Computed values

MgBi2O5 in Cmcm, No. 63, external pressure of 9 GPa; PBEsol; volume per atom: 14.3 Å^3/atom
BiWO3 in Pm-3m, No. 221; PBEsol; volume per atom: 12.7 Å^3/atom
chalcopyrite cadmium germanium diphosphide; r2SCAN+rVV10; theoretical Kane energy parameter of the lowest vertical band-to-band transition: 4.44 eV
HfSTe in P3m1, No. 156, two-dimensional (2D) nanosheet, 2L; PBE+D3(BJ); energy of cleavage: 0.45 J/m^2
CaCN2 in R-3m, at 8 GPa; r²SCAN; volume per atom: 13.3 Å^3/atom [lab value: CaCN2 (R-3m) at ambient pressure: volume 14.54 Å³/atom (diffraction)]
NiAs-type nickel monoantimonide; r²SCAN; volume per atom: 17.1 Å^3/atom [lab value: volume 17.28 Å³/atom (diffraction)]
WMo2Te6 in R3m, No. 160; r2SCAN with spin-orbit coupling; conduction-band-edge spin splitting calculated with r²SCAN: 42 meV
Ti2FeRh5B2 in P4/mbm, No. 127; r²SCAN; density ρ: 9.11 g/cm3; energy above the lowest-energy combination of other phases: 63 meV/atom; crystal binding energy relative to isolated atoms: 6.01 eV/atom; density of states at the Fermi level: 0.52 per eV per atom
AgAl4 in I4/m, No. 87; PBE+SOC; electronic DOS in a window of about ±0.2 eV centered on the Fermi energy: 0.356 states/eV per atom
ScMo2C3 in P63/mmc, No. 194; r²SCAN; density ρ: 6.99 g/cm3; crystal binding energy relative to isolated atoms: 6.71 eV/atom; density of states at the Fermi level: 0.402 per eV per atom
MgS2 in R-3m, No. 166; GW (G₀W₀@PBE); theoretical energy band gap: 2.30 eV
CsBaSb in P63/mmc; HSE06; theoretical direct band gap: 1.21 eV